{"compound": "chalcopyrite-type LiPN₂", "experiment": "volume = 9.31 Å³/atom (diffraction)", "method": "AFQMC on the volume (with the RPA's size correction)", "bulk modulus K calculated with AFQMC [GPa]": 151.1, "AFQMC equilibrium volume [Å³ per atom]": 9.25, "AFQMC volume correction [%]": -0.4}
{"compound": "antiperovskite Sr₃BiN", "method": "AFQMC on the volume (with the RPA's size correction)", "bulk modulus K calculated with AFQMC [GPa]": 47.1, "AFQMC equilibrium volume [Å³ per atom]": 28.16, "AFQMC volume correction [%]": -1.2}